[r²SCAN] barium strontium neptunium oxide BaSrNp₂O₆ (space group No. 65): net magnetic moment = 0.00 μB per atom
[r²SCAN] Al5 C3 O1 (space group No. 186): net magnetic moment = 0.00 μB per atom
[r²SCANh] 2H-LiNbS₂: net magnetic moment = 0.00 μB per atom
[r²SCAN] Ge1 La6 Si2 (space group No. 71): net magnetic moment = 0.14 μB per atom
[r²SCAN] Y₄ScZn intermetallic (space group No. 123): net magnetic moment = 0.00 μB per atom
[AM05+U+SOC] strontium iron niobium oxide Sr₂FeNbO₆ (space group No. 12) (remark: not the ground state): net magnetic moment = 0.50 μB per atom
[r²SCAN+rVV10] chromium uranium sulfide CrUS₄ (space group No. 10): net magnetic moment = 0.67 μB per atom
[r²SCAN] Ca2 Cu1 La2 O12 Ti3 (space group No. 123): net magnetic moment = 0.00 μB per atom
[r²SCAN] uranium copper phosphide UCuP₂ (space group No. 139), +4.5% biaxial (001) strain at constant perpendicular cell length: net magnetic moment = 0.52 μB per atom [lab value: unstrained UCuP2 (I4/mmm): saturation moment per atom = 0.245 μB (single crystal, magnetisation)]
[r²SCAN] Fe6GeB2 (space group C2/m): net magnetic moment = 1.59 μB per atom
[HSEsol] Ag3Sn3Ge2Sb6 (space group I-43m): net magnetic moment = 0.00 μB per atom
[r²SCAN] Ag10AuTc(PO4)4 (space group I-4) (remark: the magnetic order is undecided): net magnetic moment = 0.12 μB per atom
[r²SCAN] Ga3Si6N11 (space group P-62m): net magnetic moment = 0.00 μB per atom
[WC] Co₂Pt₂Ni₅ intermetallic (space group No. 12), (100) face, thickness t = 10.2 Å: net magnetic moment = 0.91 μB per atom
[LAK] Nd3Te4 (space group I-43d) (remark: 4f moments left out): net magnetic moment = 0.00 μB per atom
[r²SCAN+rVV10] cesium silver manganese sulfide Cs₂AgMnS₄ (space group No. 70): net magnetic moment = 0.00 μB per atom
[r²SCAN+rVV10] irarsite (IrAsS) (space group No. 198): net magnetic moment = 0.00 μB per atom
[r²SCAN] Zr₂Ti intermetallic (space group No. 63): net magnetic moment = 0.00 μB per atom
[r²SCAN+rVV10] Gd2I5 (space group P21/m): net magnetic moment = 2.14 μB per atom
[r²SCAN+rVV10] Ta3AlC2 (space group P63/mmc): net magnetic moment = 0.00 μB per atom
[r²SCAN] NiPtAu₂ intermetallic (space group No. 160): net magnetic moment = 0.00 μB per atom
[HSE] Ag2 Cd1 Ge1 Te4 (space group No. 7): net magnetic moment = 0.00 μB per atom
[PBE0] Th3P4-type La₃Se₄: net magnetic moment = 0.00 μB per atom
[r²SCAN] TiNb₁₄Pt intermetallic (space group No. 65): net magnetic moment = 0.09 μB per atom
[r²SCAN+rVV10] CaPdBi intermetallic (space group No. 62): net magnetic moment = 0.00 μB per atom
[r²SCAN] ScCo₄Ga₈ intermetallic (space group No. 139): net magnetic moment = 0.00 μB per atom
[r²SCAN+rVV10] B1 P1 Se3 (space group No. 147): net magnetic moment = 0.00 μB per atom
[r²SCAN] O6 Sb1 Ti1 Y1 (space group No. 149): net magnetic moment = 0.00 μB per atom
[r²SCAN] RbCuF3 (space group Pm-3m): net magnetic moment = 0.20 μB per atom
[r²SCAN] HfSi2O6 (space group C2/c): net magnetic moment = 0.00 μB per atom
[vdW-DF-cx] fluorite-type LaH₂ (space group No. 225): net magnetic moment = 0.00 μB per atom
[r²SCAN] Ca1 K1 O8 Re1 W1 (space group No. 13): net magnetic moment = 0.00 μB per atom